Calculated properties

Zr5Ga3C (P63/mcm), pH: 7 / a Pourbaix diagram (r2SCAN, with tabulated energies of ions and oxides) / aqueous decomposition free energy ΔG_pbx at 1.23 V and pH 7 7.49 eV per atom / dissolved plus gaseous atom fraction on an O- and H-free basis (pH = 7, E = 1.23 V) 11 % / PBR based on oxygen-containing solid products (pH 7, 1.23 V) 1.6
kotulskite (PdTe) (P63/mmc), pH: 7 / a Pourbaix diagram (r2SCAN, with tabulated energies of ions and oxides) / aqueous decomposition free energy ΔG_pbx at 1.23 V and pH 7 1.97 eV per atom / dissolved plus gaseous atom fraction on an O- and H-free basis (pH = 7, E = 1.23 V) 50 % / PBR based on oxygen-containing solid products (pH 7, 1.23 V) 0.6
purple plague (AuAl2), pH: 7 / a Pourbaix diagram (r2SCAN, with tabulated energies of ions and oxides) / aqueous decomposition free energy ΔG_pbx at 1.23 V and pH 7 5.01 eV per atom / dissolved plus gaseous atom fraction on an O- and H-free basis (pH = 7, E = 1.23 V) 0.00 %